First-principles data

According to r2SCAN, cubic RaNbO3 (Pm-3m) has a plasma frequency of 4.53 eV, a rms Fermi velocity of 6.58 ×10⁵ m/s and a resistivity times mean free path of 15.7 ×10⁻¹⁶ Ω m². At the Boltzmann equation in PET-MAD, on a structure that the potential relaxed and DFT didn't level, tetragonal YCuOSe (P4/nmm) (temperature: 300) shows a mean width of the phonons, as a share of their frequency, at 300 K by the Boltzmann equation in a learned potential of 11.43 %. According to r2SCAN, tetragonal KSrAsO4·8H2O (I4_1md) (remark: signs depend on the cell's orientation) has a piezoelectric strain coefficient (d15) of 0.1 pC/N, a piezoelectric strain coefficient (d31) of -0.3 pC/N and a piezoelectric strain coefficient (d33) of -0.8 pC/N. According to r2SCAN, vaterite-type DyBO3 (C2/c) (temperature: 300) has a lattice thermal conductivity in its best direction at 300 K by the Boltzmann equation in r2SCAN of 7.68 W/(m K), a mean lattice thermal conductivity with one isotope of each element at 300 K by the Boltzmann equation in r2SCAN of 6.68 W/(m K), a share of the heat-carrying phonons' scattering that is by four-phonon collisions at 300 K by the Boltzmann equation in r2SCAN of 5.0 %, a free path beyond which half of the heat is carried at 300 K by the Boltzmann equation in r2SCAN of 95.3 nm, a lattice thermal conductivity along a at 300 K by the Boltzmann equation in r2SCAN of 6.22 W/(m K) and a lattice thermal conductivity along b at 300 K by the Boltzmann equation in r2SCAN of 6.06 W/(m K). According to r2SCAN+rVV10, orthorhombic K2CuNbS4 (Fddd) has a formation energy of -1.23 eV per atom. At the r2SCAN+rVV10 level, 1T-TaS2 (P-3m1) shows a volume of 19.5 Å³ per atom. In the lab, TaS2 (Fmm2) shows a volume of 35.06 Å³/atom (diffraction). At the r2SCAN+rVV10 level, monoclinic K3YAc2S6 (C2/m) shows an electron mass (along b) of 0.55 m_e, an electron mass (at 14° from the normal to the bc plane) of 0.59 m_e and an electron mass (at 14° from c) of 0.71 m_e. According to HSE06, rhombohedral YUO4 (R-3m) has a calculated band gap of 2.71 eV. At the r2SCAN level, cubic PdPtAgBi (F-43m) shows a colour CIELAB (L*) of 75, a colour CIELAB (a*) of -2, a colour CIELAB (b*) of -2 and a colour CIELAB (C*) of 3. According to r2SCAN, orthorhombic CaMg3Ni (Cmmm) has a shear modulus of 23.9 GPa, a Young's modulus of 60.4 GPa, a Poisson ratio of 0.27, a density of 2.57 g/cm³, a hydrostatic bulk modulus of 42.6 GPa and a universal anisotropy index of 1.0. According to r2SCAN with HSE06 band edges, the α-FeSi2/silicon(111) interface, with segregated Ba (remark: this method failed its lab check) has an electron barrier of 0.49 eV and a hole barrier of 0.63 eV. At the r2SCAN level, YRuGe2 (P21/m) shows a states at the Fermi level per eV per atom of its element (Y 4d) of 0.43, a states at the Fermi level per eV per atom of its element (Ru 4d) of 0.34, a states at the Fermi level per eV per atom of its element (Ge 4s) of 0.037 and a states at the Fermi level per eV per atom of its element (Ge 4p) of 0.19. According to PBEsol, tetragonal Ti5Ir3 (P4/mmm) has a density of states within about 0.2 eV of the Fermi level of 0.675 states/eV per atom, a shear modulus (Hill average) of 65.32 GPa, a Young's modulus (Hill average) of 177.2 GPa, an elastic constant C11 of 239.8 GPa, an elastic constant C12 of 200.8 GPa and an elastic constant C13 of 175.9 GPa. According to r2SCAN+rVV10, monoclinic CuZn(OH)3Cl (P2_1/m) (at 300 kelvin) has a frequency below which heat is carried in 100 nm grains (50%) of 60 cm-1 and a frequency below which heat is carried in 100 nm grains (90%) of 170 cm-1. According to r2SCAN, trigonal SrPtWO6 (P312) (at 300 kelvin) has a median speed (heat carriers along the best direction) of 1.9 km/s and a median lifetime (heat carriers along the best direction) of 9.1 ps. At the r2SCAN+rVV10 level, Rh4InBi12 (Im-3) shows a colour CIELAB (L*) of 83, a colour CIELAB (a*) of -2, a colour CIELAB (b*) of 1 and a colour CIELAB (C*) of 2. According to r2SCAN+rVV10, orthorhombic C22H26O6S (Amm2) has a formation energy of -0.19 eV per atom. According to HSE06, orthorhombic ordered Hf0.25Ti0.75O2 (Immm) has a volume of 10.9 Å³ per atom. According to r2SCAN+rVV10, monoclinic TcI3Br (P2_1/m) has an electron mass (along b) of 3.9 m_e, an electron mass (at 6° from [10−1]) of 7.4 m_e and an electron mass (at 7° from [101]) of 10 m_e. According to r2SCAN, hexagonal Ti2MnSi3 (P6_3/mmc) has a mean Bader basin volume (Ti) of 10.5 Å³, a mean Bader basin volume (Mn) of 12.6 Å³ and a mean Bader basin volume (Si) of 14.9 Å³. At the r2SCAN level, tetragonal K2TeI4 (I4/mmm) shows a bulk modulus of 10 GPa. At the r2SCAN+rVV10 level, monoclinic C14H12Cl2N2O2Os (C2/c) shows a field gradient Vzz (Cl) of 21.6 ×10²¹ V/m², a field gradient's asymmetry (Cl) of 0.05, a quadrupole coupling size (Cl) of 42.8 MHz and a highest NQR line (Cl) of 21.4 MHz. At the r2SCAN level, monoclinic La4Ni3C5 (C2/m) shows a colour CIELAB (L*) of 73, a colour CIELAB (a*) of 1, a colour CIELAB (b*) of 6 and a colour CIELAB (C*) of 6. At the r2SCAN level, orthorhombic La2Ni2Ga (Immm) shows a mean Bader charge (La) of 1.18 e, a mean Bader charge (Ni) of -0.83 e and a mean Bader charge (Ga) of -0.70 e. According to r2SCAN, trigonal Hf8Zr8C12F9 (P-3m1) has an energy above competing phases of 30 meV/atom and a states at Fermi level of 0.12 per eV per atom. According to PBEsol, trigonal Cd3Hg2Zn3S8 (P3m1) (ε_biax = -3% in the (0001) plane, all other strains zero) has a lowest optical phonon at the zone centre (negative if imaginary) of 12.99 cm⁻¹. According to r2SCAN, Hf2ZrNiPd3As4 (Pm) has an electrons per atom (filled shells, Pd 4d) of 9.2, a band centre from the Fermi level (filled shells, Pd 4d) of -3.79 eV, an electrons per atom (filled shells, As 4s) of 1.5, a band centre from the Fermi level (filled shells, As 4s) of -12.16 eV, an electrons per atom (filled shells, As 4p) of 3.7 and a band centre from the Fermi level (filled shells, As 4p) of -4.26 eV. At the Boltzmann equation in PET-MAD, on a structure that the potential relaxed and DFT didn't level, orthorhombic CaTiO3 (Pnma) (temperature: 300) shows a mean lattice thermal conductivity at 300 K by the Boltzmann equation in a learned potential of 4.52 W/(m K), a lattice thermal conductivity in its best direction at 300 K by the Boltzmann equation in a learned potential of 4.61 W/(m K), a lattice thermal conductivity in its worst direction at 300 K by the Boltzmann equation in a learned potential of 4.41 W/(m K), a ratio of the best direction's lattice thermal conductivity to the worst's at 300 K by the Boltzmann equation in a learned potential of 1.05, a mean lattice thermal conductivity with one isotope of each element at 300 K by the Boltzmann equation in a learned potential of 4.54 W/(m K) and a mean width of the phonons, as a share of their frequency, at 300 K by the Boltzmann equation in a learned potential of 4.60 %. Experiment gives CaTiO3 (Pnma) a thermal conductivity of 4.06 W/(m K) (polycrystal, 95.2% dense, 320 K, less the electrons' part, laser flash). At the r2SCAN+rVV10 level, orthorhombic NbO(PO4) (P2_12_12_1) shows a magnetic moment of 0.00 μB per atom. According to r2SCAN+SOC, cubic ScLaZnIn (F-43m) has a volume of 25.0 Å³ per atom. According to r2SCAN+rVV10, tetragonal TmOI (P4/nmm) (at 300 kelvin) has a lattice thermal conductivity of 6.0 W/(m K), an isotopically pure lattice thermal conductivity of 6.0 W/(m K), a lattice thermal conductivity in 100 nm grains of 4.4 W/(m K), a lattice thermal diffusivity of 3.7 mm²/s, an isochoric heat capacity of 1.60 MJ/(m³ K) and a heat capacity weighted anharmonic linewidth percent of frequency of 1.7. According to r2SCAN+rVV10 shifted to the HSE06 gap, monoclinic KSnBrF2 (P2_1/m) has a refractive index at long wavelengths of 1.79, an electronic permittivity of 3.21, a refractive index at 589 nm of 1.84, a birefringence at long wavelengths of 0.132, a birefringence at 589 nm of 0.159 and a Abbe number of 22.